## tetragonal C8H4CuN4NiS4 in P42/mmc
r2SCAN+rVV10 results
remark: without LO-TO splitting
ω_max(Γ): 3227 cm-1

## monoclinic SnBiSe2 in P21/m
SevenNet-l3i5 (machine-learned potential) results
remark: doubtful: it relaxed to a cell whose proportions differ from the given one's by over 8%; without LO-TO splitting
ω_max(Γ): 114 cm-1

## Li2Ca2Si5O13 in P-1
r²SCAN results
remark: without LO-TO splitting
ω_max(Γ): 1196 cm-1

## rhombohedral CoPt2Al4 in R-3m, +2.4% equibiaxial strain in (0001), other strain components zero
r²SCAN results
remark: without LO-TO splitting
ω_max(Γ): 332 cm-1

## monoclinic Mg2TlAl2 in P2/m
PET-MAD-S 1.6 (machine-learned potential) results
remark: without LO-TO splitting
ω_max(Γ): 335 cm-1

## orthorhombic NaSnH in Ama2
PET-OMAD-S (machine-learned potential) results
remark: without LO-TO splitting
ω_max(Γ): 1289 cm-1

## TiSn(BO3)2 in R-3
r²SCAN results
remark: has imaginary modes; without LO-TO splitting
ω_max(Γ): 1222 cm-1

## fergusonite LuNbO4, -1% isotropic strain within the (001) plane
HSE results
remark: without LO-TO splitting
ω_max(Γ): 840 cm-1

## Ba2SiO4 in P21/m
r²SCAN results
remark: without LO-TO splitting
ω_max(Γ): 909 cm-1
lab value: Ba2SiO4 (Pnma): highest zone-centre phonon = 910 cm⁻¹ (powder, Raman)

## cubic TiRuCoGa in F-43m
HSEsol results
remark: without LO-TO splitting
ω_max(Γ): 282 cm-1

## Ti2CSb in P63/mmc
GGA-PBEsol results
remark: without LO-TO splitting
ω_max(Γ): 612 cm-1

## rhombohedral Cd2Zn5S4Se3 in R3m
r²SCAN results
remark: without LO-TO splitting
ω_max(Γ): 331 cm-1